Task: give the experimental result for Ba3P6N8O6 (P-3, 23 atoms per cell, 297 K, diffraction).
Answer: cell volume 299.6 Å³

Q: What cell volume has been measured for Mn5SiB2 (I4/mcm, Z = 4, powder)?
A: 328.6 Å³.

Task: give the experimental result for TiF2 (fluorite, Fm-3m, 12 atoms per cell).
Answer: cell volume 137.1 Å³

Task: give the experimental result for Ge (diamond cubic, Fd-3m, 8 atoms per cell, literature value).
Answer: cell volume 181.1 Å³

Q: What cell volume has been measured for AlSb (zincblende (B3), F-43m, Z = 4)?
A: 229.2 Å³.

Task: give the experimental result for Co (fcc, Fm-3m, 4 atoms per cell, high-temperature phase).
Answer: cell volume 44.51 Å³

Q: What cell volume has been measured for Ca3Cr3P4O16 (P-1, 52 atoms per cell, diffraction)?
A: 660.9 Å³.

Task: give the experimental result for YbNi5 (P6/mmm, 6 atoms per cell, diffraction).
Answer: cell volume 80.61 Å³

Task: give the experimental result for Rb2CoCl4 (Pnma, Z = 4, diffraction).
Answer: cell volume 859.2 Å³

Task: give the experimental result for V3Ge (Pm-3n, Z = 2, powder).
Answer: cell volume 108.5 Å³

Q: What cell volume has been measured for VC (B1 (NaCl), Fm-3m, 8 atoms per cell, MC_x)?
A: 71.94 Å³.

Q: What cell volume has been measured for LaBi (B1 (rock salt), Fm-3m, Z = 4)?
A: 288.8 Å³.

Q: What cell volume has been measured for La3In (cubic Cu3Au type, Pm-3m, Z = 1, powder X-ray diffraction)?
A: 131 Å³.

Q: What cell volume has been measured for HoIrSn (Fe2P type, P-62m, Z = 3)?
A: 185.3 Å³.

Q: What cell volume has been measured for FePt3 (Pm-3m, 4 atoms per cell)?
A: 57.96 Å³.

Task: give the experimental result for Ba(BeN)2 (I4/mcm, 20 atoms per cell, powder, Rietveld refinement).
Answer: cell volume 269.4 Å³

Q: What cell volume has been measured for CuAl2O4 (Fd-3m, Z = 8, 300 K, joint neutron and X-ray powder diffraction refinement)?
A: 526.9 Å³.

Q: What cell volume has been measured for KBiSCl2O4 (P212121, 36 atoms per cell, 293 K, diffraction)?
A: 717 Å³.

Q: What cell volume has been measured for LaScO3 (Pnma, 20 atoms per cell, 295 K)?
A: 266.3 Å³.

Q: What cell volume has been measured for Be2C (CaF2 type, Fm-3m, Z = 4)?
A: 82.31 Å³.

Q: What cell volume has been measured for ZrB2 (C32, P6/mmm, Z = 1, 65.3 at% B)?
A: 30.71 Å³.

Task: give the experimental result for K4Ti2PO4F9 (P21/c, Z = 4, 298 K, diffraction).
Answer: cell volume 1248 Å³

Q: What cell volume has been measured for Cu6Hg3As4S12 (R3, hexagonal axes, 75 atoms per cell, diffraction)?
A: 1533 Å³.

Q: What cell volume has been measured for LaNiC2 (orthorhombic CeNiC2 type, Amm2, Z = 2, 300 K, neutron powder diffraction)?
A: 111.9 Å³.